Al5Se8 [F-43m], pH: 7
functional: a Pourbaix diagram (r²SCAN, with tabulated energies of ions and oxides)
Gibbs free energy relative to the stable Pourbaix phases at 1.23 V and pH 7: 4.30 eV atom⁻¹
fraction of non-O, non-H atoms dissolved or released as gas at pH 7 and 1.23 V: 62 %

monoclinic AgBO2 [Cc], pH: 7
functional: a Pourbaix diagram (r²SCAN, with tabulated energies of ions and oxides)
Gibbs free energy relative to the stable Pourbaix phases at 1.23 V and pH 7: 0.23 eV atom⁻¹
fraction of non-O, non-H atoms dissolved or released as gas at pH 7 and 1.23 V: 100 %
Pilling–Bedworth ratio for the O-containing solids formed at pH 7 and 1.23 V: 0.0